First-principles data

## AuSbSr (space group P-6m2)
HISS results
cell volume per atom: 28.3 Å3/atom
experimental value: AuSbSr (P63/mmc): volume = 27.40 Å³/atom (diffraction)

## AlAs5Ga2In2 (space group R3m)
DFT (r2SCAN) results
cell volume per atom: 25.0 Å3/atom

## Sc5Zn2Bi (space group I4/mcm)
DFT (r2SCAN) results
450 nm reflectance: 39 %
550 nm reflectance: 40 %
633 nm reflectance: 47 %
650 nm reflectance: 50 %

## gallium monoarsenide, indium-on-gallium substitution complexed with an oxygen-on-arsenic substitution
DFT (r2SCAN) results
metastable donor level (+1/0) above Ev: 0.72 eV
metastable acceptor ionization energy (0/-1): 0.49 eV

## V4Mn5Ga (space group P4/mmm)
DFT (r2SCAN) results
magnetic moment per atom: 0.00 Bohr magnetons per atom

## CoPd3Pt4 (space group I4/mmm)
DFT (r2SCAN) results
bulk resistivity times mean free path along the axis where the product is largest: 10.2 ×10⁻¹⁶ Ω m²
current spin polarisation P: 14 %

## C8H4N4O2Pb (space group C2221), (111) surface, ending in H over 2 N, from the bulk band edges
hybrid DFT (HSE06) results
E_vac − E_VBM: 7.14 eV

## CsGd2O4Rb (space group P-6m2)
DFT (r2SCAN) results
electron effective mass for density of states calculations: 1.6 mₑ
NC (300 K): 5e+19 cm^-3
separation between the lowest conduction band and the next one of the same spin: 0.04 eV
valence-band hole effective mass: 6.9 mₑ
m*_DOS,h: 12 mₑ
effective density of states in the valence band at 300 K: 1.1e+21 cm^-3

## AgBi2FS3 (space group P2_1/m)
hybrid DFT (HSE06) results
calculated Eg^dir: 2.01 eV
bandgap calculated with spin–orbit coupling (SOC): 1.26 eV
calculated SOC-corrected minimum direct gap: 1.42 eV

## antimony(III) sulfide (space group C2/m), sulfur-on-antimony antisite, site 4i at 0.01 0 0.29, in the growth that favours it most
r2SCAN+rVV10 with HSE06 band edges results
remark: further charges may be stable
energy of defect formation with the Fermi level at the gap centre: 1.17 eV

## ferroelectric lithium metaniobate, cobalt-on-lithium substitution
hybrid DFT (HSE06) results
remark: further charges may be stable
donor level (+1/0) above Ev: 4.41 eV
donor ionization energy (+1/0): 0.71 eV

## LiRh2Si2 (space group P4/mbm)
DFT (LDA) results
N(E) within ~0.2 eV of EF: 0.229 states/eV per atom

## ScRh3B (space group Pm-3m)
DFT (r2SCAN) results
plasma frequency: 3.60 eV
root-mean-square Fermi velocity: 3.15 ×10⁵ m/s
bulk resistivity × electron mean free path: 12.4 ×10⁻¹⁶ Ω m²

## Ir4LaSc (space group F-43m)
DFT (r2SCAN) results
plasma frequency: 2.18 eV
root-mean-square Fermi velocity: 2.60 ×10⁵ m/s
bulk resistivity × electron mean free path: 31.5 ×10⁻¹⁶ Ω m²

## Mn2Ga6P (space group P2221)
DFT (r2SCAN) results
largest local moment: 3.40 Bohr magnetons
magnetic polarization J: 0.00 T
unsigned degree of spin polarisation at EF: 0.00 %
min(E_non-FM) − EFM: -83 meV per magnetic atom

## AgCHf2Ti (space group P4/mmm)
DFT (r2SCAN) results
2p-projected electron count per C site in the occupied bands: 3.4
centroid of the occupied C 2p PDOS (EF = 0): -3.65 eV

## BaSr2GaO4F (space group I4/mcm), Cd substituting for Ga, 1 in 4
DD-r2SCANH results
cell spin magnetic moment: 1 Bohr magnetons

## FeB-type HfSi (space group Pnma)
HSE06 + spin-orbit coupling results
intrinsic Seebeck coefficient along the c axis at 300 K: -25 μV/K
intrinsic Seebeck coefficient along the c axis at 600 K: -40 μV/K
intrinsic Seebeck coefficient along the c axis at 900 K: -47 μV/K

## Cd6RhO8 (space group Fm-3m)
DFT (r2SCAN) results
magnetic moment at the Rh site: 0.53 Bohr magnetons

## neodymium aluminium borate (space group R32), at 600 K
DFT (r2SCAN) results
phonon thermal conductivity along the a axis: 5.3 W/mK
κph ∥ b: 5.3 W/mK
lattice thermal conductivity along [001]: 4.6 W/mK

## Sr21In8Pb7 (space group Fm-3m)
DFT (r2SCAN) results
elastic modulus c11: 48.0 GPa
elastic modulus c12: 20.2 GPa
elastic modulus c44: 19.8 GPa

## CuGaOS (space group P2_1/c)
r2SCAN + spin-orbit coupling results
remark: The undoped crystal's own electrons and holes change the coefficient by 10 μV/K or more up to 10¹⁹ per cm³ at 600 K and up to 10²⁰ at 900 K, and the second set's often at heavier doping and lower temperature too. Those values, of which some even have their sign reversed, hang on the gap, and on giving electrons and holes the same relaxation time. r2SCAN usually makes a gap too narrow. HSE06 gives these bands a gap of 1.33 eV
Seebeck coefficient along the most conductive principal axis at 300 K without doping: -530 μV/K
Seebeck coefficient along the most conductive principal axis at 600 K without doping: -249 μV/K
Seebeck coefficient along the most conductive principal axis at 900 K without doping: -264 μV/K
intrinsic thermopower along the second most conductive direction at 600 K: -370 μV/K
intrinsic thermopower along the second most conductive direction at 900 K: -163 μV/K

## VO(AsO4) (space group Cc)
DFT (r2SCAN) results
mean V Bader volume: 6.6 Å^3
mean As Bader volume: 7.5 Å^3
mean O Bader volume: 14.7 Å^3

## Br2Cl4LiU (space group C2)
r2SCAN+rVV10 shifted to the HSE06 gap results
n (λ = 589 nm, E at 25° to a): 1.96
refractive index at 589 nm for light polarized along b: 2.04
n at 589 nm along the indicatrix axis 47° from the crystallographic c axis: 2.05

## AuBr6Rb2Sb (space group P1), 121Sb Mössbauer spectroscopy
r2SCAN+rVV10 results
antimony isomer shift referenced to InSb: -8.91 mm/s
Sb Mössbauer quadrupole coupling constant e²qQ: -1.53 mm/s
Vzz at the Sb nucleus: 3.50 ×10²¹ V/m²
asymmetry parameter η of the Sb EFG tensor: 0.36

## MgZrAu (space group P63/mmc)
DFT (r2SCAN) results
Vzz at the Mg nucleus: -0.16 ×10²¹ V/m²
asymmetry parameter η of the Mg EFG tensor: 0.00
size of the Mg NMR quadrupolar coupling CQ: 0.780 MHz
highest-frequency Mg NQR line: 0.234 MHz
asymmetry parameter η of the Zr EFG tensor: 0.00

## Ba2InO6W (space group I4/mmm)
r2SCAN+U results
Vzz at the Ba nucleus: -3.53 ×10²¹ V/m²
asymmetry parameter η of the Ba EFG tensor: 0.00
size of the Ba NMR quadrupolar coupling CQ: 20.2 MHz
highest-frequency Ba NQR line: 10.1 MHz
Vzz at the In nucleus: 4.32 ×10²¹ V/m²
asymmetry parameter η of the In EFG tensor: 0.00

## CePt2Zn3 (space group P6/mmm), -3% biaxial strain in the (0001) plane
MACE-MPA-0 (machine-learned potential) results
elastic strain energy: 17.59 meV/atom
average in-plane normal stress (+ tensile, − compressive): -5.623 GPa

## PaFeCoH6 (space group P-6m2)
DFT (r2SCAN) results
density of states at the Fermi energy including spin-orbit interaction: 0.35 per eV per atom

## SrGaTaS5 (space group C2/c)
mBEEF results
cell volume per atom: 23.8 Å3/atom

## Hg5Sb2Br5 (space group P-1)
r2SCAN+rVV10 results
plasma frequency: 3.12 eV
root-mean-square Fermi velocity: 9.79 ×10⁵ m/s
bulk resistivity × electron mean free path: 50.0 ×10⁻¹⁶ Ω m²
lowest plasma frequency ωp: 0.45 eV
maximum plasma energy ħω_p: 5.29 eV
resistivity × MFP along the best axis: 17.4 ×10⁻¹⁶ Ω m²

## Cs4Np3O10 (space group I4/mmm)
r2SCAN+U results
mean Bader charge on cesium atoms: 0.84 e
mean Bader charge on neptunium atoms: 2.71 e
mean Bader charge on oxygen atoms: -1.15 e